Simulation summary

When trigonal Os₃PtCu (P-3m1) is calculated with r2SCAN, the volume per atom is 13.9 A^3/atom. When IrPdCuGa (F-43m) (-2% biaxial strain in the (001) plane) is calculated with rSCAN, the volume per atom is 13.4 A^3/atom. We ran r²SCAN+rVV10 on trigonal Ge₃C₃Sb₂ (P3m1) and found that its volume per atom is 21.6 A^3/atom. When LiIrSe2 (R-3m) (+1.5% biaxial strain in the (11-20) plane) is calculated with r2SCAN, the volume per atom is 19.0 A^3/atom. When hexagonal Hf₃Au₄Ge₂ (P-62m) is calculated with r2SCAN, the volume per atom is 18.2 A^3/atom. We ran r²SCAN+rVV10 on monoclinic CuMg₃SbF₅ (P2₁) and found that its volume per atom is 13.3 A^3/atom. We ran r²SCAN+D3(BJ) on trigonal Pt₅S₃Se₆Te (P3m1) ((0001) in-plane biaxial strain of +2.25%) and found that its volume per atom is 20.4 A^3/atom. We ran EAM (force field) on B2 CoFe (Pm-3m) and found that its volume per atom is 11.4 A^3/atom. Experiment gives CoFe (Pm-3m) a volume of 11.66 Å³/atom (diffraction). When monoclinic Na₃FeSiO₄(CO₃) (P2₁/m) is calculated with r²SCAN+U, the volume per atom is 11.5 A^3/atom. When monoclinic BaPd₂SnBi (P2₁/m) is calculated with r²SCAN+rVV10, the volume per atom is 25.1 A^3/atom. When SrMoWS6 (C2/c) is calculated with PBEsol, the volume per atom is 22.9 A^3/atom. We ran HISS on rhombohedral PbOsF₆ (R-3) and found that its volume per atom is 13.6 A^3/atom. We ran LDA on monoclinic Ga₂Al₄PNAs₄ (Cm) and found that its volume per atom is 19.4 A^3/atom. When hexagonal BaMgOPo (P6₃mc) is calculated with HSE06, the volume per atom is 28.5 A^3/atom. We ran r2SCAN on LaY2Sc2 (P4/mbm) and found that its volume per atom is 31.5 A^3/atom. When L12 NbRu₃ (Pm-3m) (uniaxially strained by -1% along [001]) is calculated with r2SCAN, the volume per atom is 14.5 A^3/atom. When monoclinic Sr₆Te₂S₃Se (C2) is calculated with PET-OMat-S (machine-learned potential), the volume per atom is 31.8 A^3/atom. When triclinic Ba₃Si₂B₆O₁₆ (P-1) is calculated with r2SCAN, the volume per atom is 11.5 A^3/atom. Experimentally, Ba3Si2B6O16 (P-1) has a volume of 11.49 Å³/atom (298 K, diffraction). We ran r2SCAN on monoclinic PtIrO₄ (P2/m) and found that its volume per atom is 10.7 A^3/atom. We ran r2SCAN on Mg5Ga2 (Ibam) and found that its volume per atom is 20.1 A^3/atom. In experiments on Mg5Ga2 (Ibam), the volume is 20.68 Å³/atom (diffraction). When tetragonal Rb₃GeCl₇ (P4/mbm) is calculated with r²SCAN+rVV10, the volume per atom is 28.7 A^3/atom. We ran PBEsol+U on tetragonal NiTaF₆ (I4/mmm) and found that its volume per atom is 17.6 A^3/atom. We ran r²SCAN+rVV10 on orthorhombic Cs₂PtSb₂ (Cmcm) and found that its volume per atom is 38.4 A^3/atom. When wurtzite AlSb (P63mc) (+1.5% biaxial strain in the (0001) plane) is calculated with rSCAN, the volume per atom is 30.1 A^3/atom. As measured, unstrained AlSb (F-43m) has a volume of 28.86 Å³/atom (diffraction).